| formula | symmetry | system | method | remark | result | measured |
|---|---|---|---|---|---|---|
| VCu2KS4 | Ama2 | for T = 300 K | DFT (r2SCAN) | - | median heat-carrier MFP 3.4 nm; v_median of heat-carrying phonons 1.7 km/s; median lifetime of the phonons responsible for heat conduction 2.7 ps | - |
| SrCd2As2 | P-3m1 | - | r2SCAN+rVV10 | - | K0 55 GPa | - |
| Zn3Fe3Ge4 | Im-3m | - | DFT (r2SCAN) | - | magnetic moment 0.00 Bohr magnetons per atom | - |
| Cr2VSi6 | C222 | - | DFT (r2SCAN) | metallic, and in good metals electrons carry most of the heat | Pugh's ratio B/G 1.19; speed of longitudinal sound waves 9.28 km/s; transverse speed of sound 5.84 km/s; Debye velocity 6.43 km/s; Debye temp. 839 K; glass limit of κ_lat 2.2 W m⁻¹ K⁻¹ | - |
| NpScBr6 | C2/m | - | hybrid DFT (HSE06) | - | computed direct band gap 2.88 eV | - |
| Ti3ZrMgS8 | R-3m | - | DFT (r2SCAN) | - | mean atomic volume 20.3 Å³ per atom | - |
| Sn4O2F2IBr | Cmm2 | - | DFT (r2SCAN) | - | εs 24.8 | - |
| ScAlN2(010) [wurtzite (10-10)]/Li3NbO4(110) interface, fit 2 | - | - | r2SCAN+rVV10 | - | separation work 1.18 J m⁻²; shortest distance across the interface 1.91 Å; interface dipole barrier -0.348 eV | - |
| BiBa5SbO2 | P4/mmm | - | r2SCAN+SOC | The undoped crystal's own electrons and holes change the coefficient by 10 μV/K or more up to 10¹⁸ per cm³ at 600 K and up to 10¹⁹ at 900 K, and the second set's often at heavier doping and lower temperature too. Those values, of which some even have their sign reversed, hang on the gap, and on giving electrons and holes the same relaxation time. r2SCAN usually makes a gap too narrow. HSE06 gives these bands a gap of 0.52 eV | thermoelectric power of the undoped crystal at 600 K with density-of-states scattering -39 μV/K; thermoelectric power of the undoped crystal at 900 K with density-of-states scattering -78 μV/K | - |
| Y4Ni2Ge4Bi | C2/m | - | DFT (r2SCAN) | - | imaginary part of the interband dielectric function at 0.5 eV 49; imaginary part of the interband dielectric function at 0.75 eV 53; imaginary part of the interband dielectric function at 1 eV 38; imaginary part of the interband dielectric function at 1.25 eV 29; imaginary part of the interband dielectric function at 1.5 eV 23; imaginary part of the interband dielectric function at 2 eV 19 | - |
| B2 RuV | Pm-3m | - | DFT (r2SCAN) | - | enthalpy of formation -0.28 eV/atom | - |
| CuAgO2 | P21/c | - | DFT (r2SCAN) | - | K0 101 GPa | CuAgO2 (C2/m): bulk modulus 118.2 GPa (high-pressure X-ray powder diffraction to 36 GPa) |
| CrYb2Na3O6 | C2/m | - | r2SCAN+U | - | ⟨V_Bader⟩(Na) 8.1 Å^3; ⟨V_Bader⟩(Yb) 12.1 Å^3; ⟨V_Bader⟩(Cr) 8.3 Å^3; ⟨V_Bader⟩(O) 14.9 Å^3 | - |
| BeNa4Cl6 | Cc | - | r2SCAN+rVV10 | - | energy above the hull (EAH) 60 meV per atom; cohesive energy Ec 3.46 eV/atom; calculated density 1.93 g/cm³ | - |
| Ti8C3N2 | C2/m | - | DFT (r2SCAN) | - | Bader partial charge averaged over Ti sites 1.28 e; Bader partial charge averaged over C sites -2.13 e; Bader partial charge averaged over N sites -1.91 e | - |
| PbGa8Ti7O28 | P1 | - | hybrid DFT (HSE06) | - | enthalpy of formation -2.38 eV/atom | - |
| half-Heusler ScAuSn | F-43m | Cr on Sc's site, in the growth that favours it most | r2SCAN with HSE06 band edges | - | E_f(q = +1, EF = E_VBM) 1.07 eV; E_f(q = 0, EF = E_VBM) 0.84 eV; E_f(q = -1, EF = E_VBM) 0.90 eV | - |
| Nd3Sb5O12 | I-43m | - | DFT (r2SCAN) | - | εs 19.5 | - |
| CuCdAlS3 | Cm | - | derived from AMSET without the carriers' screening of phonons (r2SCAN's bands fitted to HSE06's, with spin-orbit coupling), and from the phonons' Boltzmann equation (r2SCAN) | - | figure of merit zT at 600 K and optimal hole doping, with κl scaled from its 300 K value 0.178 | - |
| HoLa2Tl3Te6 | C2/m | - | r2SCAN+rVV10 | - | electron effective mass me* at 3° from a 0.50 m0; electron effective mass along [010] 0.90 m0; electron effective mass me* at 3° from the (001) normal 2.1 m0 | - |
| cesium manganese chloride (CsMnCl3) | R-3m | - | hybrid DFT (HSE06) | - | size of the largest magnetic moment inside any manganese atomic sphere 4.48 μ_B | - |
| NpNa2S3 | C2/m | - | DFT (r2SCAN) | - | energy separation to the next valence band of the same spin 0.00 eV | - |
| Sc3B2CHF | P3m1 | - | DFT (r2SCAN) | - | calculated density 3.55 g/cm³; E_compound − E_competing phases 103 meV per atom; cohesive energy Ec 5.72 eV/atom; D(EF) 0.16 per eV per atom | - |
| MgSrSbI | R-3m | - | r2SCAN+rVV10 | - | Vzz(Sr) 0.20 ×10²¹ V/m²; ηQ(Sr) 0.00; magnitude of the Sr quadrupole coupling constant 1.48 MHz; max. NQR freq. (Sr) 0.247 MHz; Vzz(Mg) 0.028 ×10²¹ V/m²; ηQ(Mg) 0.00 | - |
| Ga2MgLa2 | P4/mbm | - | DFT (r2SCAN) | - | enthalpy of formation -0.55 eV/atom | - |
| BiY6Sb3Se2 | C2/m | - | r2SCAN+rVV10 | - | elastic constant C44 71.9 GPa; elastic constant C55 35.7 GPa; elastic constant C66 32.3 GPa; elastic constant C15 18.8 GPa; elastic constant C25 -9.7 GPa; elastic constant C35 -8.1 GPa | - |
| La2Ni3Al5 | Ibam | - | DFT (r2SCAN) | - | closest Ni–Al contact distance 2.43 Å; closest La–Ni contact distance 3.07 Å | - |
| MgScNO | Pmma | - | DFT (PBEsol) | - | lowest ω_opt(Γ) (< 0 if imaginary) 126.2 cm⁻¹; average ε∞ 5.032; direction-averaged lattice contribution to the thermal conductivity at room temperature 37.05 W m⁻¹ K⁻¹; κl,avg (300 K, no isotope scattering) 37.77 W m⁻¹ K⁻¹; mean long-wavelength refractive index 2.243 | - |
| Al4CdAs4Se | R3m | point defect v_Al, Wyck. 3a, frac. coords. 0 0 0.59 | hybrid DFT (HSE06) | - | ε(1−/0) − Ev 0.89 eV; Ec − ε(1−/0) 1.35 eV; ε(2−/1−) − Ev 0.91 eV; Ec − ε(2−/1−) 1.33 eV | - |
| InCu4Y | F-43m | - | DFT (r2SCAN) | - | calculated density 8.20 g/cm³; E_compound − E_competing phases -28 meV per atom; D(EF) 0.04 per eV per atom | - |
| V7Ba8O22(001) surface | C2/m | Ba-terminated, with O beneath, from the bulk band edges | r2SCAN+U | The ionisation energy lies outside the usual range, so it may be wrong | conduction band minimum below the vacuum level 1.10 eV | - |
| FeAgRbF6 | I-4m2 | - | hybrid DFT (HSE06) | - | enthalpy of formation -2.24 eV/atom | - |